DFT-HSE06 gives BaAg2MnV2O8 (P-3, #147) a size of the largest magnetic moment inside any manganese atomic sphere of 4.20 Bohr magnetons.
DFT-r2SCAN gives KNa2SbS2Se2 (Fmm2, #42) a mean atomic volume of 27.2 Å^3/atom.
DFT-r2SCAN gives CsLi3Y2S5 (Cmcm, #63) a me* of 0.80 mₑ.
evGW0@PBEsol gives AuGaSe2 (C2) a computed minimum direct band gap of 2.567 eV.
DFT-r2SCAN predicts that MoP (I41md) has a shear modulus of elasticity of 124 GPa, a tensile modulus of 315 GPa, a negative ratio of transverse to axial strain of 0.27, a density of 7.29 g/cm^3, an inverse volume compressibility of 229 GPa and an A^U of 0.24. Experimentally, MoP (P-6m2) has a density of 7.5 g/cm³. Experimentally, MoP (WC-type hexagonal, P-6m2) has a bulk modulus of 213 GPa (powder, 300 K, high-pressure synchrotron XRD).
DFT-r2SCAN gives YAlTeO6(11-22) surface (P312, #149) a specific surface energy of 1.44 J m⁻².
DFT-HSE06 predicts that KNa7Pb2O7 (P21/c, #14) has a computed energy gap of 1.76 eV.
r2SCAN+rVV10 with HSE06 band edges gives Fm-3m Au(111) on P42/nmc HfO2(001) (remark: this method failed a lab check: a barrier's change between two metals on one substrate) a Schottky barrier to the conduction band of 2.24 eV and a Schottky barrier to the valence band of 4.06 eV. When Au on HfO2 is measured, the Schottky barrier for electrons is 3.7 eV (film, internal photoemission).
DFT-r2SCAN predicts that CuHg2GaSe4 (Fmm2, #42) has a density of 6.912 g/cm^3 and an average nearest-neighbor distance of 2.494 Å.
DFT-r2SCAN gives BaTa4O11 (R32) a shear modulus of elasticity of 40.0 GPa, a tensile modulus of 112 GPa, a negative ratio of transverse to axial strain of 0.40, a density of 8.17 g/cm^3, an inverse volume compressibility of 189 GPa and an A^U of 29.
DFT-HSE06 gives an arsenic-on-indium antisite defect (As_In) in InAl3As4 (P-43m, #215) a ZPL (h⁺ capture at q = 0) of 1.12 eV, a structural relaxation energy after a defect of charge 0 captures a hole of 0.15 eV, an avg. phonon energy (h⁺ capture at q = 0) of 35 meV, a lower bound on the HR factor for hole capture at charge 0 of 4.2, a classical NMP hole-capture barrier (initial charge state 0) of 1.64 eV and a peak emission energy Eem for hole capture at charge 0 (if radiative) of 0.98 eV.
r2SCAN+rVV10 gives amorphous Hf-Si-O (cation ratio Hf:Si = 87:13) (remark: a learned potential made the glass) a density of 8.692 g/cm^3, a tensile modulus of 142.092 GPa, a mean number of nearest neighbours around a cation of 6.105, an average nearest-neighbor bond length of 2.066 Å and a formation energy per atom (E_form) of -3.624 eV per atom.